Calculated properties

Q: What does PBEsol+DMFT give for rhombohedral LaPtNiZn (R3m, no. 160)?
A: The Sommerfeld constant is 5.272 mJ/(mol K²).

Task: estimate the PBEsol+DMFT result for orthorhombic YLuCo₂C₂ (Fmmm, no. 69).
Answer: Sommerfeld constant 37.344 mJ/(mol K²)

As measured, FeB (Pnma) has a Sommerfeld coefficient of 10.33 mJ/(mol K²).
Task: estimate the PBEsol+DMFT result for orthorhombic FeB (Pnma, no. 62).
Answer: Sommerfeld constant 22.24 mJ/(mol K²)

Q: What does PBEsol+DMFT give for hexagonal ordered Zr₀.₅Ti₀.₅Te (P-6m2, no. 187) ((1,1) superlattice)?
A: The Sommerfeld constant is 0.872 mJ/(mol K²).

Q: What does PBEsol+DMFT give for a thin (010)-oriented layer of Pt₅Ni (~12 Å thick, outermost Pt replaced by Cu)?
A: The Sommerfeld constant is 27.972 mJ/(mol K²).

Q: What does PBEsol+DMFT give for rhombohedral Mg₂Ni₃Si (R-3m, no. 166)?
A: The Sommerfeld constant is 6.558 mJ/(mol K²).

Q: What does PBEsol+DMFT give for tetragonal Mo₅B₂P (I4/mcm, no. 140)?
A: The Sommerfeld constant is 13.712 mJ/(mol K²).

Task: estimate the PBEsol+DMFT result for monoclinic In₂CuGa₃O₆ (C2/m, no. 12) (under biaxial strain of +3% in the (001) plane).
Answer: Sommerfeld constant 9.23 mJ/(mol K²)

Task: estimate the PBEsol+DMFT result for rhombohedral ScHf₂Fe₉ (R-3m, no. 166) (under uniaxial strain of -4.5% in the [0001] direction).
Answer: Sommerfeld constant 140.4 mJ/(mol K²)

Task: estimate the PBEsol+DMFT result for a (110)-oriented surface of tetragonal Ni₅Cu (P4/mmm, no. 123) (5.2 Å slab).
Answer: Sommerfeld constant 202.44 mJ/(mol K²)

Q: What does PBEsol+DMFT give for tetragonal ordered ZrTa₁.₅Nb₀.₅N (P4mm, no. 99) (under biaxial strain of -1.6% in the (001) plane)?
A: The Sommerfeld constant is 5.564 mJ/(mol K²).

Task: estimate the PBEsol+DMFT result for tetragonal IrNiCu₄ (P4/mmm, no. 123).
Answer: Sommerfeld constant 15.072 mJ/(mol K²)

Task: estimate the PBEsol+DMFT result for hexagonal ScFe₅ (P6/mmm, no. 191) ([1-100], [11-20] shear strain component = +3%).
Answer: Sommerfeld constant 177.60 mJ/(mol K²)

Task: estimate the PBEsol+DMFT result for monoclinic Sc₂Mn₂Ga₂C (C2/m, no. 12).
Answer: Sommerfeld constant 15.428 mJ/(mol K²)

Q: What does PBEsol+DMFT give for CoIrAl2 (I4/mmm)?
A: The Sommerfeld constant is 5.888 mJ/(mol K²).

Q: What does PBEsol+DMFT give for Ti2RuCoSb2 (R3m)?
A: The Sommerfeld constant is 15.624 mJ/(mol K²).

Q: What does PBEsol+DMFT give for a (100)-oriented surface of orthorhombic Ti₃C (Immm, no. 71) (9.1 Å slab)?
A: The Sommerfeld constant is 8.664 mJ/(mol K²).

Q: What does PBEsol+DMFT give for orthorhombic V₂Mn₃Al (Cmmm, no. 65)?
A: The Sommerfeld constant is 48.360 mJ/(mol K²).

Q: What does PBEsol+DMFT give for tetragonal MgVGe (P4/nmm, no. 129)?
A: The Sommerfeld constant is 4.584 mJ/(mol K²).

Q: What does PBEsol+DMFT give for orthorhombic RuAl₂ (Pnma, no. 62)?
A: The Sommerfeld constant is 3.777 mJ/(mol K²).

Task: estimate the PBEsol+DMFT result for tetragonal TaMn₂Ga (P4/mmm, no. 123).
Answer: Sommerfeld constant 39.492 mJ/(mol K²)

Task: estimate the PBEsol+DMFT result for paramontroseite VO2 (Pnma) (-2% uniaxial strain along [001]).
Answer: Sommerfeld constant 27.171 mJ/(mol K²)

Q: What does PBEsol+DMFT give for orthorhombic ScNi₂Zn (Immm, no. 71)?
A: The Sommerfeld constant is 7.932 mJ/(mol K²).

Q: What does PBEsol+DMFT give for ZrTiSn (I4/mmm)?
A: The Sommerfeld constant is 10.410 mJ/(mol K²).

When Mn3Ge (phase not stated) is measured, the Sommerfeld coefficient is 22.48 mJ/(mol K²) (single crystal, fit over 2-15 K, low-temperature specific heat).
Q: What does PBEsol+DMFT give for Mn3Ge (P63/mmc)?
A: The Sommerfeld constant is 77.68 mJ/(mol K²).

Q: What does PBEsol+DMFT give for rhombohedral RuCo₂Ni₂ (R-3m, no. 166) (under biaxial strain of -0.8% in the (0001) plane)?
A: The Sommerfeld constant is 57.20 mJ/(mol K²).

Q: What does PBEsol+DMFT give for trigonal ZrTi₂Te₆ (P-31m, no. 162)?
A: The Sommerfeld constant is 10.170 mJ/(mol K²).

Q: What does PBEsol+DMFT give for ZrTiNi4Te6 (Pm)?
A: The Sommerfeld constant is 40.21 mJ/(mol K²).

In experiments on Cr2B (Fddd), the Sommerfeld coefficient is 11.1 mJ/(mol K²) (from 2 to 10 K, from the heat capacity, on a polycrystal).
Q: What does PBEsol+DMFT give for tetragonal Cr₂B?
A: The Sommerfeld constant is 7.998 mJ/(mol K²).

Task: estimate the PBEsol+DMFT result for hexagonal TiAl (P-6m2, no. 187).
Answer: Sommerfeld constant 7.662 mJ/(mol K²)

Q: What does PBEsol+DMFT give for monoclinic CoPt₂Ni (P2/m, no. 10)?
A: The Sommerfeld constant is 111.52 mJ/(mol K²).

Q: What does PBEsol+DMFT give for rhombohedral Hf₂Mo₃Fe (R-3m, no. 166)?
A: The Sommerfeld constant is 22.206 mJ/(mol K²).